Calculated properties

Ti5RuFe4 (P4/mmm) was studied in PBEsol+DMFT, where its Sommerfeld constant equals 9.38 mJ/(mol K²).
Pt5Al3 with Ag on 2 of 20 Pt sites and Pb on 2 of 12 Al sites was studied in r²SCAN (remark: it fails the test of stability), where its excess volume relative to the pure elements equals -4.52 %, its enthalpy of formation from the elements equals -0.760 eV/atom and its signed distance to the convex hull of competing phases (negative if stable) equals 0.068 eV/atom.
AlB2-type CrB2 was studied in r²SCAN, where its equilibrium volume at room temperature equals 7.93 Å³/atom, its ρ(300 K) equals 5.14 g cm⁻³, its static bulk modulus B0 equals 223 GPa, its modulus of hydrostatic compression at a temperature of 0 K equals 214 GPa, its modulus of hydrostatic compression at a temperature of 300 K equals 212 GPa and its Cp(300 K) equals 48.0 J/(mol K). Experiment gives CrB2 (P6/mmm) a volume of 7.82 Å³/atom (diffraction), a density of 5.16 g/cm³ (AlB2 type, X-ray density), a bulk modulus of 230 GPa (powder, high-pressure X-ray diffraction) and a heat capacity of 52.5 J/(mol K).
Within PBEsol+DMFT, B20 RhSn is found to have a Sommerfeld constant of 1.176 mJ/(mol K²).
SrHf2Pt2 (I4/mmm) was studied in r²SCAN, where its energy above hull (E_hull) equals 67 meV/atom, its E_coh per atom equals 6.09 eV per atom, its D(EF) equals 0.55 per eV per atom, its Sommerfeld constant without mass enhancement equals 6.45 mJ/(mol K²), its mass per unit volume equals 11.86 g cm⁻³ and its energy of formation including the spin-orbit interaction equals -0.916 eV per atom.
Within a learned potential, harmonic, at constant volume, without any electrons' part, on a structure that the potential relaxed and DFT didn't, ordered Sr6Sn0.75Si0.25O8 (Pm-3m) is found to have a harmonic heat capacity at 298 K by a learned potential of 320 J/(mol K).
Gd3Cu3Sb4 (I-43d) was studied in r²SCAN, where its S_vib(50 K) equals 51 J/(mol K), its S_vib(100 K) equals 156 J/(mol K), its S_vib(200 K) equals 305 J/(mol K), its S_vib(298 K) equals 400 J/(mol K), its S_vib(600 K) equals 572 J/(mol K) and its S_vib(1000 K) equals 698 J/(mol K).
Within r²SCAN, Sc2Hf2Ir3 (R-3m) is found to have an energy above hull (E_hull) of 0.0 meV/atom, an E_coh per atom of 7.05 eV per atom, a D(EF) of 0.31 per eV per atom, a Sommerfeld constant without mass enhancement of 5.11 mJ/(mol K²), a mass per unit volume of 12.78 g cm⁻³ and an energy of formation including the spin-orbit interaction of -1.030 eV per atom.
ZrMnP (Pnma) was studied in r²SCAN, where its constant-volume heat capacity (Cv, 50 K) equals 8.4 J/(mol K), its constant-volume heat capacity (Cv, 100 K) equals 32.4 J/(mol K), its constant-volume heat capacity (Cv, 200 K) equals 57.9 J/(mol K), its constant-volume heat capacity (Cv, 298 K) equals 66.3 J/(mol K), its constant-volume heat capacity (Cv, 600 K) equals 72.6 J/(mol K) and its constant-volume heat capacity (Cv, 1000 K) equals 74.1 J/(mol K).
Ba4GeP (I41/amd) was studied in r²SCAN, where its energy above hull (E_hull) equals 9 meV/atom, its E_coh per atom equals 3.40 eV per atom, its D(EF) equals 0.24 per eV per atom, its Sommerfeld constant without mass enhancement equals 3.30 mJ/(mol K²) and its mass per unit volume equals 4.48 g cm⁻³.
Within r²SCAN, Mg5Ag2Ga2 (C2/m) is found to have an energy above hull (E_hull) of 75 meV/atom, an E_coh per atom of 2.33 eV per atom, a D(EF) of 0.26 per eV per atom, a Sommerfeld constant without mass enhancement of 5.58 mJ/(mol K²) and a mass per unit volume of 4.55 g cm⁻³.
HfNiGa2 (I4mm) was studied in r²SCAN, where its energy above hull (E_hull) equals 0.0 meV/atom, its E_coh per atom equals 4.75 eV per atom, its D(EF) equals 0.34 per eV per atom, its Sommerfeld constant without mass enhancement equals 3.16 mJ/(mol K²), its mass per unit volume equals 10.45 g cm⁻³ and its energy of formation including the spin-orbit interaction equals -0.575 eV per atom.